Computed values

Within r2SCAN, ZrTiN2 (P-6m2) is found to have a lowest zone-centre optic mode frequency (negative when imaginary) of 205.2 1/cm, a ρab (phonon-limited, 300 K) of 31.13 μΩ cm, a phonon-limited resistivity along the c axis at room temperature of 12.30 μΩ cm, an electron-phonon coupling constant λ of 0.388 and an average distance an electron travels between collisions at room temperature of 7.859 nm. Within r2SCAN+U, CsFe2O4 (P-1, No. 2) is found to have a maximum local moment m_max of 3.94 Bohr magnetons and a ferromagnetic stabilization energy relative to the lowest competing magnetic order of -52 meV per magnetic atom. Within r2SCAN+rVV10, AuGeAs (P213, No. 198) is found to have a mass density of 9.84 g/cm³, a crystal binding energy relative to isolated atoms of 3.66 eV per atom and a D(EF) of 0.18 per eV per atom. Within r2SCAN, BaCu2O3 (I41/amd, No. 141) is found to have a magnetization M of 0.00 Bohr magnetons per atom. TlMo3Se3 (P63/m, No. 176) was studied in r2SCAN, where its magnetization M equals 0.00 Bohr magnetons per atom. YbNi2B2C (I4/mmm, No. 139) was studied in r2SCAN, where its magnetization M equals 0.00 Bohr magnetons per atom. Within r2SCAN, ZnAl2SnAs4 (I-4, No. 82) is found to have a magnetization M of 0.00 Bohr magnetons per atom. alpha-Sn (Fd-3m, No. 227) ((001) in-plane biaxial strain of +3%) was studied in r2SCAN, where its cell volume per atom equals 36.5 Å3/atom. As measured, unstrained Sn (Fd-3m) has a volume of 34.19 Å³/atom (diffraction).